Computed values

When Ga4N3Sb (Pm, monoclinic) is calculated with DFT-LDA, the calculated bandgap energy is 0.00 eV. When VMnCoAl (P4mm, tetragonal) is calculated with r2SCAN meta-GGA, the magnetization is 0.047 T and the spin polarization at the Fermi level is 71 %. We ran r2SCAN meta-GGA on KLaO2 (R-3m) and found that its mean on-site interatomic force constant (IFC) for K is 41 N/m, its mean on-site interatomic force constant (IFC) for La is 193 N/m and its mean on-site interatomic force constant (IFC) for O is 91 N/m. We ran r2SCAN meta-GGA on Ca4PdAu3 (Pmm2, orthorhombic) (remark: metallic, and in good metals electrons carry most of the heat) and found that its K/μ is 2.39, its longitudinal speed of sound is 3.40 km s⁻¹, its shear wave velocity is 1.76 km s⁻¹, its average sound velocity is 1.97 km s⁻¹, its Debye temperature is 202 K and its minimum lattice thermal conductivity is 0.45 W/(m K). We ran HISS on Ti5IrGa2 (I4/mmm, tetragonal) and found that its DOS near EF (about ±0.4 eV) is 0.496 states/eV per atom. When Pt on AlGaSb2(001) is calculated with r2SCAN meta-GGA, the interfacial energy σ is -2.38 J/m². We ran r2SCAN with HSE06 band edges on F_O in triclinic WO3 (P-1, triclinic) (site 2i at 0.28 0.26 0.73, in the growth that favours it most) (remark: further charges may be stable) and found that its defect formation energy E^f for a mid-gap Fermi level is -1.39 eV. We ran r2SCAN meta-GGA on Cu2Zn3 (P-3m1, trigonal) and found that its average volume per atom is 14.1 A^3/atom. We ran HSE06 hybrid DFT on LaYV2O8 (I-4m2, tetragonal) (at 6 GPa) and found that its calculated bandgap energy is 4.62 eV. When Co5Ru (Amm2) is calculated with r2SCAN meta-GGA, the EFG Vzz (Ru) is 5.55 ×10²¹ V/m², the Ru-site field-gradient asymmetry parameter is 0.21, the abs(CQ) for Ru is 61.7 MHz and the Ru NQR frequency ν_NQR (highest line) is 18.4 MHz. We ran DD-r2SCANH on dolomite CaMg(CO3)2 and found that its calculated bandgap energy is 9.78 eV. When C14H20CuN4O12Zn (P-1, triclinic) is calculated with r2SCAN+rVV10, the K/μ is 3.37, the longitudinal speed of sound is 4.10 km s⁻¹, the shear wave velocity is 1.89 km s⁻¹, the average sound velocity is 2.13 km s⁻¹, the Debye temperature is 306 K and the minimum lattice thermal conductivity is 1.0 W/(m K). We ran HSEsol on CuGeAsSe (R3m, rhombohedral) and found that its calculated bandgap energy is 0.00 eV. We ran r2SCAN meta-GGA on BaZr(BO3)2 (R-3) and found that its orientationally averaged clamped-ion permittivity is 3.30, its mean static relative permittivity εs is 13.4, its average polar optical phonon (POP) energy is 56 meV and its average phonon energy is 61 meV. Measurements on BaZr(BO3)2 (phase not stated) find a static permittivity of 7 (ceramic, commercial LTCC product). We ran r2SCAN+rVV10 on C9H10BrIO (P-1, triclinic) and found that its mean C Bader volume is 10.4 Å³, its mean H Bader volume is 6.9 Å³, its mean O Bader volume is 14.1 Å³, its mean I Bader volume is 30.2 Å³ and its mean Br Bader volume is 39.9 Å³. When MgGa2I8 (C2/m, monoclinic) is calculated with r2SCAN+rVV10, the per-axis rms displacement of Mg atoms from equilibrium at 298 K is 0.167 Å, the per-axis rms displacement of Ga atoms from equilibrium at 298 K is 0.158 Å and the per-axis rms displacement of I atoms from equilibrium at 298 K is 0.173 Å. When LiFe2Br6 (C2/c) is calculated with r2SCAN+U+rVV10, the valence-band separation Ev1 − Ev2 within the VBM spin channel is 0.10 eV. We ran r2SCAN meta-GGA on the (001) surface plane of La2Pd2Au3 (C2/m, monoclinic) (13.4 Å film) and found that its DOS near EF (about ±0.2 eV) is 0.493 states/eV per atom. We ran r2SCAN meta-GGA on Sc5BTe4 (I4/m, tetragonal) and found that its N(EF) including spin-orbit coupling is 0.34 per eV per atom. When C15 ZrW2 is calculated with PBEsol + SOC, the resistivity ρ at 300 K is 12.0 μΩ cm. We ran r2SCAN+rVV10 on Pt3Te4(0001)/MgO2H2(0001) and found that its minimum interfacial distance is 2.70 Å and its interface dipole potential step ΔV is 0.355 eV. When AgRu(PO4)2 (C2/m) is calculated with r2SCAN meta-GGA, the G is 32.3 GPa, the Young's modulus E is 80.3 GPa, the Poisson's ratio is 0.24, the theoretical density is 4.40 g/cm³, the B is 34.3 GPa and the Ranganathan–Ostoja-Starzewski anisotropy index is 5.9. When BeCd2HgTe4 (Pmm2, orthorhombic) is calculated with DD-RSH-CAM, the calculated largest Eg near the Fermi energy is 1.328 eV and the calculated E_LUMO − E_HOMO is 1.328 eV. We ran r2SCAN meta-GGA on Ti2Fe4GaAl (P4/mmm, tetragonal) and found that its volume dependence of the magnetic moment, ∂ln m/∂ln V is 3.57 and its B is 150 GPa. When BaAuZn2Ga (Imm2, orthorhombic) is calculated with r2SCAN meta-GGA, the interband imaginary permittivity ε″ at 3 eV is 6.6 and the interband imaginary permittivity ε″ at 5 eV is 6.0. When Ag4Bi2O5 (Pnna, orthorhombic) is calculated with r2SCAN meta-GGA, the elastic constant C11 is 106 GPa, the elastic constant C12 is 30.9 GPa, the elastic constant C13 is 32.1 GPa, the elastic constant C22 is 50.4 GPa, the elastic constant C23 is 26.4 GPa and the elastic constant C33 is 59.4 GPa. We ran r2SCAN meta-GGA on KInP2S7 (C2, monoclinic) and found that its cell parameter a is 8.812 Å, its b-axis length is 10.08 Å and its unit-cell parameter c is 6.481 Å. When KInP2S7 (C2) is measured, a = 8.751, b = 9.969, c = 6.315 Å (X-ray diffraction on a twinned crystal, on the paper's own axes). When Co3Al (Fm-3m, cubic) is calculated with r2SCAN meta-GGA, the DOS near EF (about ±0.2 eV) is 0.739 states/eV per atom, the average Fermi velocity is 3.556 10⁵ m/s, the DOS spin polarization near EF is -59.66 % and the maximum local spin moment is 2.091 μ_B. When Sr3GaN3 (Pnma, orthorhombic) is calculated with r2SCAN meta-GGA, the average partial charge on strontium by Bader partitioning is 1.40 e, the average partial charge on gallium by Bader partitioning is 1.28 e and the average partial charge on nitrogen by Bader partitioning is -1.83 e. We ran r2SCAN meta-GGA on Sc6CO2N2 (C2/m, monoclinic) and found that its volume-normalised absorption cross-section of a small spherical particle in water over 400–700 nm is 22 μm²/μm³ and its volume-normalised absorption cross-section of a small spherical particle in water over 700–1350 nm is 13 μm²/μm³. We ran DD-RSH-CAM on Ag3AuS2 (R32, rhombohedral) and found that its calculated bandgap energy is 2.27 eV. When La9Ru2Sn3 (P-3m1) is calculated with vdW-DF-cx, the calculated bandgap energy is 0.00 eV.